DFT results

r2SCAN+rVV10 run on SrCaNiZn (R3m) finished: real permittivity ε′ at 633 nm = -7.7, imaginary part of the relative permittivity at 633 nm = 11
r2SCAN meta-GGA run on Zn₄HgS₃Se₂ (Imm2) finished: calculated Eg^dir = 1.299 eV
r2SCAN meta-GGA run on strontium gallium fluoride SrGaF₅ (P2₁2₁2₁) finished: strontium electric field gradient (Vzz) = 2.77 ×10²¹ V/m², (Vxx − Vyy)/Vzz at the Sr site = 0.88, Sr quadrupolar coupling magnitude = 20.4 MHz, max. NQR freq. (Sr) = 3.18 MHz, gallium electric field gradient (Vzz) = -5.06 ×10²¹ V/m², (Vxx − Vyy)/Vzz at the Ga site = 0.21
a learned potential, harmonic, on a structure that the potential relaxed and DFT didn't run on Cu2GaBS4 (I-4) finished: frequency of the softest zone-centre optic mode with a machine-learning interatomic potential (negative when imaginary) = 83 cm-1, highest zone-centre mode wavenumber from an ML force field neglecting LO/TO splitting = 645 cm-1, lowest cell-doubling zone-boundary phonon frequency (MLIP, imaginary modes shown as negative) = 75 cm-1, largest imaginary phonon frequency from a machine-learning potential (given as negative, 0 if none) = 0 cm-1, phonon ω_max (MLIP) = 673 cm-1, mean phonon frequency ⟨ω⟩ (MLIP) = 286 cm-1
r2SCAN meta-GGA run on Cr₂MoRh₉ intermetallic (P3̄m1) finished: N(E) within ~0.4 eV of EF = 0.914 states/eV per atom, near-EF spin polarization = 28.31 %, maximum spin magnetic moment on a single atom = 2.842 μB
r2SCAN meta-GGA run on tantalum ruthenium boride Ta₇Ru₆B₈ (P6/m) finished: real permittivity ε′ at 633 nm = 13, imaginary part of the relative permittivity at 633 nm = 30
r2SCAN+rVV10 run on C₁₂H₁₃F₃N₂O₄ (P2₁) finished: E_form = -0.49 eV per atom
r2SCAN meta-GGA run on Ba₅AgZn₂ intermetallic (I4/mcm) finished: number of interstitial electrons per formula unit = 0.07
r2SCAN meta-GGA run on amorphous O₆₆.₆₇Zr₃₃.₃₃, zinc replacing zirconium (ZnZr), averaged over sites, EF = E_VBM, chemical potentials from hcp Zn and ω-phase Zr (remark: the same calculation in HSE06 failed its lab check; a learned potential made the glass) finished: formation energy of the defect with charge 0 = 8.77 eV, formation energy of the defect with charge -1 = 9.80 eV, formation energy of the defect with charge -2 = 10.54 eV
r2SCAN meta-GGA run on strontium gold germanide Sr₂Au₅Ge₃ (Ibam) finished: mean Sr Bader volume = 18.9 Å^3, mean Au Bader volume = 24.9 Å^3, mean Ge Bader volume = 18.6 Å^3
r2SCAN meta-GGA run on yttrium magnesium carbide Y₃Mg₃C (Fd3̄m) finished: absorptive part of the interband relative permittivity at 0.5 eV = 37, absorptive part of the interband relative permittivity at 0.75 eV = 42, absorptive part of the interband relative permittivity at 1 eV = 35, absorptive part of the interband relative permittivity at 1.25 eV = 33, absorptive part of the interband relative permittivity at 1.5 eV = 21, absorptive part of the interband relative permittivity at 2 eV = 15
r2SCAN meta-GGA run on defect chalcopyrite In₂CdTe₄ finished: incompressibility = 25 GPa
r2SCAN meta-GGA run on wurtz-stannite CdAg₂SiS₄ finished: band center ε_3p − E_VBM of occupied S states = -3.22 eV
r2SCAN meta-GGA run on LaAgGa (C2/m) finished: gallium electric field gradient (Vzz) = 4.63 ×10²¹ V/m², (Vxx − Vyy)/Vzz at the Ga site = 0.48, Ga quadrupolar coupling magnitude = 19.2 MHz, max. NQR freq. (Ga) = 9.94 MHz
r2SCAN+D3(BJ) run on hafnium molybdenum selenide HfMo₂Se₈ (P3̄m1) finished: E_form = -0.35 eV per atom
r2SCAN + spin-orbit coupling run on strontium calcium gold oxide Sr₄CaAu₂O₈ (I4/mmm) finished: valence-band spin-splitting energy = 0.00 meV, spin-splitting parameter α of the valence band = 0.00 eV Å, CB spin splitting = 0.00 meV, spin-splitting parameter α of the conduction band = 0.00 eV Å
r2SCAN meta-GGA run on Zr2Sn (Pnma), (001) surface, ending in Zr over Sn finished: mean of the two principal surface stresses (tension positive) = 1.4 N/m
r2SCAN meta-GGA run on Sr₂Pd₄AgGa₃ intermetallic (P4̄m2) finished: width of the photon-energy range with hyperbolic dispersion = 0.00 eV, mean ε2 over 800–2500 nm (interband only, no Drude term) = 37
r2SCAN+rVV10 run on Zr₂Se₃S (Pmn2₁), temperature: 600 K finished: force from third-order IFCs as % of that from second-order IFCs at classical thermal displacements = 25, four-phonon scattering as a percentage of all scattering of heat-carrying phonons = 14, wave-like tunneling share of κL in percent = 6
r2SCAN meta-GGA run on indium aluminum phosphide InAl₂P₃ (Cmc2₁) finished: volume per atom = 22.1 A^3/atom
r2SCAN meta-GGA run on tantalum iridium nitride Ta₃IrN (Cmcm) finished: mean Ta Bader volume = 13.6 Å^3, mean Ir Bader volume = 22.0 Å^3, mean N Bader volume = 9.8 Å^3
HISS+SOC run on cesium lead fluoride Cs₂PbF₆ (P3̄m1), (101̄0) slab, 11.1 Å slab (remark: doubtful: it includes the strain energy of another functional's geometry) finished: surface energy γ = 0.14 J/m2
r2SCAN+rVV10 run on AuInBi (C2/m) finished: real permittivity ε′ at 633 nm = -22, imaginary part of the relative permittivity at 633 nm = 24
MN12-SX run on cubic GaAs finished: calculated band gap = 1.23 eV [experiment: band gap = 1.42 eV (zincblende, 300 K, spectroscopic ellipsometry)]
DD-r2SCANH run on barium hafnium zirconium oxide Ba₂HfZrO₆ (Fm3̄m) finished: calculated band gap = 5.67 eV
SOGGA run on MnPd₅ intermetallic (Amm2) (remark: doubtful: a missing or small moment may come from starting with too little spin, or none) finished: net magnetization = 0.00 μB per atom
r2SCAN meta-GGA run on RhSi/Si (111) interface, with Be segregated at the interface finished: interfacial energy per unit area (γ_int) = 0.91 J/m2
r2SCAN meta-GGA run on KSi₂N₃ (Cmc2₁), temperature: 600 K finished: κ_lat = 20 W/m-K, κL (isotopically pure) = 20 W/m-K, lattice thermal conductivity κL for 100 nm grains = 12 W/m-K, lattice component of thermal diffusivity = 6.2 mm²/s, volumetric specific heat at constant volume = 3.18 MJ/(m³ K), heat-capacity-weighted anharmonic phonon linewidth as a percentage of frequency = 0.88
r2SCAN meta-GGA run on La2Cu15Zn2 (R-3m) finished: volumetric mass density = 8.35 g/cc, energy above the convex hull of competing phases = 32 meV atom⁻¹, cohesion energy = 3.75 eV per atom, density of states at the Fermi level = 0.53 per eV per atom
HSE06 + spin-orbit coupling run on potassium tin arsenide KSnAs (P6₃mc), mobile electrons finished: maximum S²σ/τ at 300 K for abs(S) ≥ 100 μV/K = 13 ×10¹⁰ W/(m K² s)
r2SCAN meta-GGA run on Ti₂AuGa intermetallic (P4₂/mmc) finished: net magnetization = 0.00 μB per atom
r2SCAN meta-GGA run on calcium niobium oxide CaNb₂O₆ (C2/m) finished: Frohlich constant for electrons = 3.22, electron-polaron binding energy Eb = 247 meV, polaronic electron mass = 3.3 mₑ, dimensionless Fröhlich hole–phonon coupling constant = 3.61, hole polaron binding energy = 292 meV, average ħω_LO = 75 meV